First-principles data

[PBEsol] LaSi2Ge2 [P-3m1, trigonal]: elastic constant C33 = 112.1 GPa, elastic constant C44 = 63.27 GPa, Drude plasma energy (mean over directions) = 5.505 eV, Drude plasma energy (in the basal plane) = 5.765 eV, Drude plasma energy (along c) = 4.945 eV, resistivity times mean free path, ρλ (mean over directions) = 11.49 10⁻¹⁶ Ω m²
[PBEsol] C15 HfW2: resistivity at 300 K = 11 μΩ cm
[r²SCAN] NaLaTi2O6 [R32]: density = 5.10 g/cm³, cohesive energy = 6.45 eV/atom
[r²SCAN+U with independent particles and HSE06's gap] CuFeCl4 [C2/c], gap: HSE06, wavelength: 589, thickness: 500: electronic permittivity by independent particles = 4.75
[PBEsol] fcc copper, uniaxial strain ε = +3% along [111]: volume = 11 Å³/atom [measured: unstrained Cu (Fm-3m): volume 11.81 Å³/atom (diffraction)]
[r²SCAN+rVV10] Cs3H(SH)2 [C2, monoclinic]: formation energy = -0.8 eV/atom
[PBE+D3(BJ)] GeSSe [P3m1] (remark: without LO-TO splitting): highest zone-center phonon = 349 cm-1
[PBE0] rubidium tetrafluoroaurate(III) (RbAuF4) [I4/mcm, tetragonal]: calculated least direct gap = 5.66 eV, density = 4.97 g/cm³, energy above competing phases = -110 meV/atom [measured: density 5.25 g/cm³ (KBrF4 type, powder, X-ray density)]
[r²SCAN] Li2PtPb intermetallic [R3m, rhombohedral]: volume = 16 Å³/atom
[r²SCAN] ordered Mg0.75Zn0.25Te0.5Se0.5 [Cmmm, orthorhombic]: lattice constant a = 8.014 Å, lattice constant c = 3.980 Å, density = 4.957 g/cm³, mean distance to the nearest neighbour = 2.755 Å, mean distance from Te to its 6 nearest neighbours = 2.850 Å, mean distance from Se to its 6 nearest neighbours = 2.851 Å
[r²SCAN+U] aluminum chromium oxide Al3CrO6 [R32, rhombohedral]: largest atomic moment = 2.40 μB, magnetisation = 0.00 T, lead of parallel spins over the best other order = -29 meV per magnetic atom
[PBE] NbPtSe2Te2 [P2/m], on the lattice of VPtSe2Te2: density of states within about 0.2 eV of the Fermi level = 0.591 states/eV per atom
[r²SCAN] CdCr8Ge3Se16 [R3m]: formation energy = -0.7 eV/atom
[PBEsol] dolomite CaMgC2O6, at a pressure of 8 GPa: lattice constant a = 4.754 Å, lattice constant c = 15.13 Å, density = 3.103 g/cm³, mean distance to the nearest neighbour = 1.462 Å, shortest distance from Ca to its first shell of neighbours = 2.304 Å, longest distance from Ca to its first shell of neighbours = 2.304 Å [measured: CaMgC2O6 (dolomite, R-3) at ambient pressure: a = 4.808, c = 16.01 Å, density 2.8 g/cm³]
[PET-OMAD-S (machine-learned potential)] SrCd2Si2 [I4/mmm]: formation energy = -0.3 eV/atom
[revPBE] GaBNP [P3m1]: hole mass (harmonic mean over directions) = 0.396 m_e
[r²SCAN] K2CdSiO4 [I-4, tetragonal]: density = 3.73 g/cm³, energy above competing phases = 7 meV/atom, cohesive energy = 4.56 eV/atom
[PBE] indium gallium phosphide InGa2P3 [Imm2, orthorhombic]: shear modulus (Hill average) = 42.88 GPa, Young's modulus (Hill average) = 106.8 GPa, Poisson's ratio (Hill average) = 0.245, Vickers hardness (empirical estimate) = 6.475 GPa, longitudinal speed of sound in a polycrystal = 5.463 km/s
[r²SCAN] Ca3Ag4Pb2 [P-6m2]: formation energy = -0.4 eV/atom
[PBE] potassium fluoride KF2 [P4/mmm, tetragonal]: largest atomic moment = 0.37 μB, magnetisation = 0.00 T
[r²SCAN] Li4HgAs2Se8 [P-4, tetragonal]: formation energy = -0.6 eV/atom
[PBEsol] niobium carbide Nb9C8 [P-31m, trigonal]: magnetic moment = 0.0 μB/atom
[r²SCAN+rVV10] K3BAs2 [C2/c, monoclinic]: magnetic moment = 0.0 μB/atom
[PBE] ordered Cd0.75Hg0.25Te [Pm, monoclinic], uniaxial strain ε = +1.5% along [010]: energy relative to the unstrained cell = 0.864 meV/atom, uniaxial stress, positive in tension = 0.541 GPa
[HSE06] NaUO3(OH) [R3m, rhombohedral]: calculated least direct gap = 4.07 eV
[PBE+D3] gallium sesquiselenide (Ga2Se3) [R-3c, rhombohedral]: calculated band gap = 0.0 eV [measured: Ga2Se3 (phase not stated): band gap 2.0 eV]
[r²SCAN+rVV10, averaged at 300 K] thallium yttrium selenide TlYSe2 [R-3m, rhombohedral]: mean hole mass = 0.29 mₑ
[r²SCAN] lithium manganese nitride Li3MnN2 [Ibam, orthorhombic]: formation energy = -0.6 eV/atom
[HSE06] Li3VS4 [I-42m]: calculated least direct gap = 2.80 eV
[PBEsol] magnesium zinc oxide Mg2ZnO3 [I4/mmm, tetragonal], biaxially strained by +0.75% in the (001) plane: bulk modulus = 161 GPa
[r²SCAN+rVV10 with independent particles and HSE06's gap] potassium zinc arsenide KZnAs [P6_3/mmc, hexagonal], gap: HSE06, wavelength: 800, thickness: 500: electronic permittivity by independent particles = 7.87
[PBEsol] rock-salt RbCl [Fm-3m]: lattice constant a = 6.544 Å, density = 2.866 g/cm³, mean distance to the nearest neighbour = 3.272 Å [measured: a = 6.581 Å (298 K), density 2.818 g/cm³ (rock salt, 298 K, X-ray density)]